{"compound": "TaScOx glass (Ta:Sc = 56:44)", "method": "r2SCAN+rVV10", "remark": "a learned potential made the glass; this method failed its lab check; its conductivities tend to be low", "Allen-Feldman thermal conductivity (100 K) [W/(m K)]": 0.396, "Allen-Feldman thermal conductivity (150 K) [W/(m K)]": 0.563, "Allen-Feldman thermal conductivity (200 K) [W/(m K)]": 0.686, "Allen-Feldman thermal conductivity (250 K) [W/(m K)]": 0.775, "Allen-Feldman thermal conductivity (400 K) [W/(m K)]": 0.920, "Allen-Feldman thermal conductivity (500 K) [W/(m K)]": 0.966}
{"compound": "Ni3Ta2S8", "space_group": "Pbam, no. 55", "system": "(100)-oriented surface, S-terminated, with Ni, S, S, Ta and S beneath", "method": "r2SCAN meta-GGA", "surface energy [J/m²]": 0.24}
{"compound": "HfAlSiOx glass (Hf:Al:Si = 35:33:32)", "method": "r2SCAN+rVV10", "remark": "a learned potential made the glass", "density [g/cm³]": 5.314, "Young's modulus [GPa]": 119.416, "mean coordination of the cations": 4.977, "mean bond length [Å]": 1.889, "formation energy [eV/atom]": -3.286}
{"compound": "ordered MgTe0.2Se0.8", "space_group": "I-4m2, no. 119", "method": "GW (G₀W₀@r2SCAN)", "calculated least direct gap [eV]": 3.89, "quasiparticle weight at valence top": 0.79, "quasiparticle weight at conduction bottom": 0.82, "calculated band gap with spin-orbit coupling [eV]": 3.66, "calculated least direct gap with spin-orbit coupling [eV]": 3.66}
{"compound": "Sn8Ag3Ba3", "space_group": "C2/m, no. 12", "method": "r2SCAN meta-GGA", "nearest neighbours (Ag–Sn) [Å]": 2.86, "nearest neighbours (Sn–Sn) [Å]": 3.03, "nearest neighbours (Ba–Sn) [Å]": 3.51}
{"compound": "Hf2Ti3TaN6", "space_group": "C2/m", "method": "r2SCAN meta-GGA", "elastic constant (C11) [GPa]": 505, "elastic constant (C12) [GPa]": 156, "elastic constant (C13) [GPa]": 199, "elastic constant (C22) [GPa]": 486, "elastic constant (C23) [GPa]": 197, "elastic constant (C33) [GPa]": 480}
{"compound": "Al2FeO4", "space_group": "Fd-3m, no. 227", "method": "B3LYP", "remark": "in its own antiferromagnetic order", "magnetic moment [μB per atom]": 0.00}
{"compound": "CuSr2O2F2", "space_group": "I4/mmm, no. 139", "method": "DFT (PBEsol)", "lowest optical phonon at the zone centre (negative if imaginary) [cm⁻¹]": 121.8}
{"compound": "PdCoCaGe2", "space_group": "I-4m2, no. 119", "method": "DFT (PBEsol)", "magnetic moment [μB per atom]": 0.14}
{"compound": "AcLi2NaP2", "space_group": "P-3m1, no. 164", "method": "MACE-MPA-0 (machine-learned potential)", "volume [Å³ per atom]": 20.5}
{"compound": "ScY3O6", "space_group": "Ia-3, no. 206", "system": "valence-band holes", "method": "r2SCAN with spin–orbit coupling", "remark": "The holes are so heavy that they may hop rather than move in bands, which the calculation assumes", "Seebeck coefficient at 600 K (doping 1e+18 per cm³) [μV/K]": 812, "Seebeck coefficient at 600 K (doping 1e+19 per cm³) [μV/K]": 613, "Seebeck coefficient at 600 K (doping 1e+20 per cm³) [μV/K]": 415, "Seebeck coefficient at 600 K (doping 1e+21 per cm³) [μV/K]": 215}
{"compound": "Pt on AlGaN2(000-1)", "method": "r2SCAN with HSE06 band edges", "remark": "this method failed its lab check", "electron barrier [eV]": 1.98, "hole barrier [eV]": 2.21}
{"compound": "Mg2InVO6", "space_group": "R3", "method": "r2SCAN meta-GGA", "bulk modulus [GPa]": 154}
{"compound": "SnNbCo2", "space_group": "I4/mmm, no. 139", "system": "double counting: fixed, bands: r2scan, kelvin: 600", "method": "r2SCAN+DMFT at 600 K with a fixed double counting", "magnetic ions' share of the states at the poorer edge of the gap by DMFT, taken as 0 if there is no gap or a wide band sets it [%]": 0.00}
{"compound": "Mg3Cr2O8", "space_group": "Cmce", "system": "ion: Cu, by: interstitial, directions: 1", "method": "a learned potential (on structures that it relaxed and DFT didn't)", "migration barrier for interstitial Cu along the easiest path, by a learned potential [eV]": 0.47}
{"compound": "V4O7", "space_group": "P-1", "method": "r2SCAN+U", "remark": "without LO-TO splitting", "highest zone-center phonon [cm⁻¹]": 738}
{"compound": "Be4MnSe5", "space_group": "I-4", "method": "r2SCAN meta-GGA", "magnetic moment [μB per atom]": 0.00}
{"compound": "CdHg2Te2S", "space_group": "Cmc2_1, no. 36", "system": "n-type carriers", "method": "HSE06 with spin–orbit coupling", "Seebeck coefficient at 900 K (doping 1e+18 per cm³) [μV/K]": -238, "Seebeck coefficient at 900 K (doping 1e+19 per cm³) [μV/K]": -127}
{"compound": "Ba5In6", "space_group": "P-6m2", "method": "r2SCAN meta-GGA", "resistivity times mean free path along worst axis [×10⁻¹⁶ Ω m²]": 43.5, "spin polarisation of current [%]": 1}
{"compound": "Cd2RbBO3Br2", "space_group": "R32, no. 155", "method": "HSE06 hybrid DFT", "volume [Å³ per atom]": 27.8}
{"compound": "AlRh2", "space_group": "Pnma, no. 62", "method": "r2SCAN meta-GGA", "unscreened plasma energy of free electrons [eV]": 3.44, "least unscreened plasma energy over polarisations [eV]": 2.56, "lowest plasmon [eV]": 19.85, "plasmonic quality −ε1/ε2 at 633 nm": 0.26, "sunlight absorbed by an opaque piece [%]": 34, "daylight through a 10 nm film [%]": 15}
{"compound": "PtK2Cl4F2", "space_group": "I4/mmm, no. 139", "method": "r2SCAN shifted to the HSE06 gap", "onset of direct absorption at 1 per μm [eV]": 4.06, "calculated onset above band gap [eV]": 0.72, "onset of direct absorption at 10 per μm [eV]": 4.56, "direct absorption at 589 nm [per μm]": 0.00, "efficiency of an ideal solar cell 0.5 μm thick by direct absorption [%]": 0.4}
{"compound": "C12H10O2S2", "space_group": "P21/c", "method": "r2SCAN+rVV10 shifted to the HSE06 gap", "refractive index at 589 nm (at 44° from c)": 1.77, "refractive index at 589 nm (along b)": 1.97, "refractive index at 589 nm (at 27° from a)": 2.06}
{"compound": "Fr3LuP2O8", "space_group": "P-3m1, no. 164", "method": "r2SCAN shifted to the HSE06 gap", "refractive index at long wavelengths": 1.73, "electronic permittivity": 3.01, "refractive index at 589 nm": 1.75, "birefringence at long wavelengths": 0.032, "birefringence at 589 nm": 0.034, "Abbe number": 62}
{"compound": "ZnSn4Sb5", "space_group": "R3m", "method": "r2SCAN+rVV10", "electrons per atom (filled shells, Sb 5s)": 1.7, "band centre from the Fermi level (filled shells, Sb 5s) [eV]": -9.54, "electrons per atom (filled shells, Sb 5p)": 3.5, "band centre from the Fermi level (filled shells, Sb 5p) [eV]": -2.98}
{"compound": "ordered Mg0.75Cd0.25Te", "space_group": "P-43m, no. 215", "system": "-1.5% uniaxial strain along [111]", "method": "HSE06 hybrid DFT", "calculated smallest direct gap [eV]": 2.636, "energy relative to the unstrained cell [meV/atom]": 1.214, "uniaxial stress, positive in tension [GPa]": -0.726, "experiment": "Mg0.75Cd0.25Te (alloy, F-43m): band gap 2.8 eV (film)"}
{"compound": "kukharenkoite Ba2CeC3O9F", "method": "r2SCAN+U", "site moments (Ce) [μB]": 0.95}
{"compound": "GaCo6V", "space_group": "P4/mmm, no. 123", "method": "r2SCAN meta-GGA", "unscreened plasma energy of free electrons [eV]": 3.72, "least unscreened plasma energy over polarisations [eV]": 3.42, "lowest plasmon [eV]": 13.64, "plasmonic quality −ε1/ε2 at 633 nm": 0.16, "sunlight absorbed by an opaque piece [%]": 35, "daylight through a 10 nm film [%]": 15}
{"compound": "InRhTb4", "space_group": "F-43m, no. 216", "method": "r2SCAN meta-GGA", "electrons outside the atoms per formula unit": 0.04}
{"compound": "PtFeNa4O6", "space_group": "C2, no. 5", "method": "r2SCAN+U", "nearest neighbours (Pt–O) [Å]": 2.02, "nearest neighbours (Fe–O) [Å]": 2.04, "nearest neighbours (Na–O) [Å]": 2.25}
{"compound": "NpScCsS5", "space_group": "Cmcm, no. 63", "method": "r2SCAN+rVV10 shifted to the HSE06 gap", "refractive index at long wavelengths": 2.40, "electronic permittivity": 5.77, "refractive index at 589 nm": 2.69, "birefringence at long wavelengths": 0.161, "birefringence at 589 nm": 0.398, "onset of direct absorption at 1 per μm [eV]": 2.01}
{"compound": "Eu2GeS4", "space_group": "P21/m", "method": "HSE06 hybrid DFT", "calculated least direct gap [eV]": 1.96}